Laboratory data

Q: What unit cell volume has been measured for YH2 (Fm-3m, 12 atoms per cell)?
A: 141 Å³, or 11.75 Å³ per atom.

Task: give the experimental result for C8H8F6N4NiO2Si (P4/mmm, Z = 1, 298 K, diffraction).
Answer: unit cell volume 372.3 Å³, or 12.41 Å³ per atom

Q: What unit cell volume has been measured for TlYbSe2 (α-NaFeO2 type, R-3m, hexagonal axes, 12 atoms per cell)?
A: 341.8 Å³, or 28.48 Å³ per atom.

Task: give the experimental result for Ba3TaFe3Si2O14 (P321, 23 atoms per cell, 295 K, X-ray powder diffraction).
Answer: unit cell volume 329.4 Å³, or 14.32 Å³ per atom